First-principles data

## WTiMo2S8 in Imm2, neutral W-on-Mo antisite, 24-atom cell, from the pure elements
LDA results
remark: doubtful: it includes the strain energy of another functional's geometry
E_form: 0.23 eV

## Cu2HgPbS4 in I-42m
vdW-DF-C09 results
frequency of the lowest Γ-point optical mode (negative values denote imaginary frequencies): 35.95 cm-1

## Mo1 O8 W1 Zr1 in Cm
G0W0+BSE results
binding energy Eb of the lowest-energy direct exciton: 0.849 eV
n(589 nm) with excitonic effects: 2.033

## β-Al0.75Ga1.25O3/β-Al1.25In0.5Ga0.25O3 on β-Ga2O3(010)
a dielectric-dependent hybrid + spin-orbit coupling results
conduction band discontinuity ΔEc (positive if higher in the second layer): -0.356 eV
calculated Eg(first layer): 5.781 eV
calculated Eg(second layer): 5.590 eV

## Sb2Te3 on WSSe
r2SCAN+rVV10 with HSE06 band edges results
conduction band discontinuity ΔEc (positive if higher in the top layer): -1.114 eV

## In1 Na4 O8 Y3 in R-3m
r2SCAN results
electron DOS effective mass: 0.40 mₑ
effective density of states for electrons at room temperature: 6.4e+18 per cm³
ΔE to next CB: 1.82 eV
mh*: 4.6 mₑ
mh* (DOS): 16 mₑ
valence band effective density of states Nv at room temperature: 1.5e+21 per cm³

## V3Sn/diamond(110) Schottky contact
r2SCAN with HSE06 band edges results
remark: this method failed its lab check
ΦBn: 4.40 eV
ΦBp: 0.89 eV

## As2 Ni3 O8 in P-1
r2SCAN+U results
cell volume per atom: 10.8 Å³ per atom
experiment: As2 Ni3 O8 (Cmce): volume = 10.51 Å³/atom (diffraction)

## Be4 K1 P3 in P4/mmm
r2SCAN results
calculated energy band gap: 1.05 eV

## As1 B1 O1 V1 in P4/nmm
PBEsol results
optical reflectance for 589 nm light: 43.25 %
589 nm refractive index: 3.143
extinction coefficient κ (λ = 589 nm): 2.234
193 nm refractive index: 1.455
extinction coefficient κ (λ = 193 nm): 1.994

## CuInSiS4 in I-4
HSE06 results
calculated energy band gap: 2.72 eV

## C1 N2 O2 Sm2 in P-3m1
r2SCAN shifted to the HSE06 gap results
remark: 4f levels left out
direct optical absorption onset E_onset at 1 μm⁻¹: 5.58 eV
calculated absorption edge offset above Eg: 0.53 eV
direct optical absorption onset E_onset at 10 μm⁻¹: 5.97 eV
α_dir(589 nm): 0.00 per μm
ideal solar conversion efficiency of a 0.5 micron thick PV cell without phonon-assisted absorption: 0.0 %

## Fe3 Mg1 Ni4 Sb4 in P-43m
r2SCAN results
shear modulus μ: 48 GPa
elastic modulus (E): 128 GPa

## Ni2Pt6Ga in P42/mnm
r2SCAN + spin-orbit coupling results
total spin magnetisation (μ₀M_spin): 0.23 T

## Mg1 Pb1 Sn1 Te4 Zn1 in P2/m
r2SCAN+rVV10+SOC results
remark: doubtful: it includes the strain energy of another functional's geometry
ΔHf: -0.44 eV/atom

## C1 O1 Ti3 in C2/c, (33-1) face
r2SCAN results
surface energy: 1.74 J m⁻²

## As2 Mg1 O4 in C2/m
r2SCAN results
mh* (harmonic average over directions): 1.790 mₑ
largest normal-mode wavenumber at the simulation cell's Brillouin-zone center: 741.5 cm-1

## TaCo2Al in Fm-3m, +1% biaxial strain in the (110) plane
OFR2 results
cell volume per atom: 12.9 Å³ per atom

## Ni3ZnGa2 in P4/mmm
r2SCAN results
ΔHf: -0.34 eV/atom

## As1 Ga1 In1 P1 in I-4m2
optB88-vdW results
calculated energy band gap: 0.00 eV

## Te4 V5 in C2/m
r2SCAN results
PDOS(EF) of vanadium 3d orbitals per eV per atom of V: 0.033
PDOS(EF) of tellurium 5s orbitals per eV per atom of Te: 0.00
PDOS(EF) of tellurium 5p orbitals per eV per atom of Te: 0.008

## Cu2 Fe1 Pt8 in C2/m
r2SCAN results
second-order elastic constant C46: -1.4 GPa

## PbSnGeCl6 in P42nm
r2SCAN+rVV10 results
nearest-neighbour Ge–Cl distance: 2.65 angstrom
nearest-neighbour Sn–Cl distance: 2.81 angstrom
nearest-neighbour Pb–Cl distance: 2.86 angstrom

## MnFe6Si in Pm-3, (111) surface
r2SCAN results
work function φ: 3.81 eV

## MgZrN2 in R-3m, -3% biaxial strain in the (0001) plane
PBEsol0 results
calculated direct band gap: 3.483 eV

## glassy Ge31Si13In12Se44
r2SCAN+rVV10 results
remark: a learned potential made the glass
gravimetric density: 4.729 g/cm^3
elastic modulus (E): 36.026 GPa
average number of nearest neighbors per atom: 3.100
mean nearest-neighbour bond distance: 2.498 angstrom
energy of formation ΔEf: -0.206 eV/atom

## Cd1 Pt3 in P4/mmm
HSE06 results
remark: without LO-TO splitting
ω_max(Γ): 180 cm-1

## Ga3 O1 Zr5 in P6_3/mcm, Hf_Zr defect (17-fold site), 1 in 20
SOGGA results
near-Fermi-level density of states (DOS, window half-width ≈ 0.4 eV): 0.617 states/eV per atom

## Cu2 Ni5 Rh1 in Immm
r2SCAN results
shear modulus μ: 89.1 GPa
elastic modulus (E): 234 GPa
negative ratio of transverse to axial strain: 0.31
volumetric mass density: 9.67 g/cm^3
modulus of hydrostatic compression: 207 GPa
elastic anisotropy (universal index): 1.1

## VRh2Au2 in I4/mmm
r2SCAN results
cell volume per atom: 15.2 Å³ per atom

## P2 Pr1 Ru2 in I4/mmm
r2SCAN results
bulk modulus B0: 122 GPa

## C14H12Cl2Te2 in C2/c
r2SCAN+rVV10 shifted to the HSE06 gap results
long-wavelength refractive index: 1.97
electronic contribution to the dielectric constant: 3.90
589 nm refractive index: 2.06
Δn(λ → ∞): 0.187
birefringence at 589 nm: 0.223
νd: 14